DFT results

| crystal | space group | case | functional | remark | result | experimental value |
|---|---|---|---|---|---|---|
| Pu₂Ni₄GaSi₃ | P4̄m2 | - | r2SCAN meta-GGA | - | Pu 6d partial density of states at the Fermi level per eV per Pu atom 0.52; Pu 5f partial density of states at the Fermi level per eV per Pu atom 2.11; Ni 3d partial density of states at the Fermi level per eV per Ni atom 0.56; Ga 4s partial density of states at the Fermi level per eV per Ga atom 0.025; Ga 4p partial density of states at the Fermi level per eV per Ga atom 0.34; Si 3p partial density of states at the Fermi level per eV per Si atom 0.31 | - |
| WRh2Al | P4/mmm | - | HSE06 hybrid DFT | - | bulk modulus K 273 GPa | - |
| alpha-BBO (BaB₂O₄) | - | - | r2SCAN meta-GGA | - | electronic band gap at the r2SCAN level without SOC 5.07 eV | BaB2O4 (β, R3c): band gap 6.24 eV (single crystal, 298 K, indirect, optical absorption edge) |
| HgZn2In2I6 | P-1 | - | r²SCAN+rVV10 | - | E_form -0.52 eV atom⁻¹ | - |
| BaMnN₃ | Cmcm | - | r2SCAN meta-GGA | - | logarithmic volume derivative of the magnetic moment 1.86; bulk modulus of elasticity 86.9 GPa | - |
| Mg2AuCu | P4/mmm | - | PET-OMAD-S (machine-learned potential) | - | cell volume per atom 16.2 Å³ per atom | - |
| BaMg₂AuGa | I4mm | - | r2SCAN meta-GGA | - | shear elastic modulus 14.5 GPa; Young's modulus (Y) 39.3 GPa; Poisson's coefficient ν 0.36; density 5.90 g/cm^3; bulk modulus of elasticity 45.8 GPa; universal anisotropy factor AU 1.4 | - |
| Sr₂CrNbO₆ | C2/m | N_O (5-fold site), substituted fraction x = 1/18 | HSE06 hybrid DFT | not the ground state; doubtful | calculated maximum gap around the Fermi energy 1.366 eV | undoped Sr2CrNbO6 (Fm-3m): band gap 2.36 eV (diffuse reflectance) |
| Chevrel-phase NdMo₆Se₈ | - | - | DFT (PBEsol) | - | f-electron excitation energy to the unoccupied bands in the Hubbard-I approximation 6.1 eV | - |
| La₃Co | P6₃/mcm | - | r2SCAN meta-GGA | - | modulus of the cobalt nuclear quadrupole coupling e²Qq/h 4.39 MHz; highest Co NQR frequency 0.919 MHz | - |
| KNpO₄ | P2₁/c | - | r2SCAN meta-GGA | - | number of 3p electrons per potassium atom in filled states 6.0; mean energy of the filled potassium 3p states measured from the valence band edge -11.45 eV; number of 6d electrons per neptunium atom in filled states 1.7; mean energy of the filled neptunium 6d states measured from the valence band edge -3.29 eV; number of 5f electrons per neptunium atom in filled states 3.6; mean energy of the filled neptunium 5f states measured from the valence band edge -1.93 eV | - |
| GdCrSeO₆ | P3̄1c | - | r²SCAN+U | - | splitting between the top valence band and the next same-spin band 0.00 eV | - |
| C2H9Ag2N2S3Sb | Pc | - | r²SCAN+rVV10 and r²SCAN | signs depend on the cell's orientation | e11 coefficient 0.34 C/m2; e12 coefficient 0.00 C/m2; e13 coefficient 0.15 C/m2; e15 coefficient -0.04 C/m2; e24 coefficient -0.04 C/m2; e26 coefficient 0.05 C/m2 | - |
| YSc₃Fe | Pm3̄m | - | r2SCAN meta-GGA | - | unscreened Drude plasma energy 3.38 eV; lowest bulk plasmon energy 12.46 eV; solar absorptance of an opaque sample 46 %; visible transmittance T_vis at a film thickness of 10 nm 24 %; interband ε2 averaged over 800–2500 nm 23 | - |
| Cs3DyY2Se6 | C2/m | - | r²SCAN+rVV10 | 4f levels left out | ΔE_hull 1 meV/atom; density 5.26 g/cm^3 | - |
| Ca2Mg2CuP3 | P63/mmc | at 600 K | r2SCAN meta-GGA | - | κL along a in a single 100 nm grain 2.5 W m-1 K-1; lattice thermal conductivity κL of an individual 100 nm crystallite along the b axis 2.5 W m-1 K-1; c-axis lattice thermal conductivity of a single 100 nm grain 1.5 W m-1 K-1 | - |
| Ba₂P₇Cl | P2₁/m | - | r²SCAN + spin-orbit coupling | - | intrinsic carrier concentration ni at T = 900 K 7.2e+15 per cm³ | - |
| YIn₅ | Cmmm | - | r2SCAN meta-GGA | - | interband imaginary permittivity ε″ at 0.5 eV 127; interband imaginary permittivity ε″ at 0.75 eV 100; interband imaginary permittivity ε″ at 1 eV 66; interband imaginary permittivity ε″ at 1.25 eV 56; interband imaginary permittivity ε″ at 1.5 eV 48; interband imaginary permittivity ε″ at 2 eV 29 | - |
| Ta₂VPtN | P4/mmm | - | r2SCAN meta-GGA | - | interband imaginary permittivity ε″ at 0.5 eV 59; interband imaginary permittivity ε″ at 0.75 eV 49; interband imaginary permittivity ε″ at 1 eV 23; interband imaginary permittivity ε″ at 1.25 eV 21; interband imaginary permittivity ε″ at 1.5 eV 22; interband imaginary permittivity ε″ at 2 eV 22 | - |
| CuPuCl₆ | C2/m | - | r²SCAN+U+rVV10 | - | local magnetic moment on Cu -0.59 μ_B; local magnetic moment on Pu 3.88 μ_B | - |
| W₂Mo₂S₇Se | P3m1 | +1.5% (0001) biaxial strain | rVV10 | - | lowest zone-center optical phonon frequency (negative if imaginary) 16.37 cm⁻¹ | - |
| K₃In₄Br₈ | C2/m | - | r²SCAN+rVV10 | - | ΔE_hull 91 meV/atom; E_coh 2.87 eV atom⁻¹; density 3.65 g/cm^3 | - |
| TaRhNiCu | I4̄m2 | - | HSE06 hybrid DFT | doubtful: it includes the strain energy of another functional's geometry | E_form -0.40 eV atom⁻¹ | - |
| Ge₆Se₅Te | C2/m | - | PET-MAD-S 1.6 (machine-learned potential) | - | isotropic shear modulus μ (Hill approximation) 31.26 GPa; polycrystalline Young's modulus (Hill) 74.61 GPa; Poisson's ratio (Voigt–Reuss–Hill average) 0.193; polycrystalline longitudinal elastic wave velocity vl 3.837 km s⁻¹; transverse sound velocity vt of the polycrystalline aggregate 2.366 km s⁻¹; ΘD (elastic) 270.4 K | - |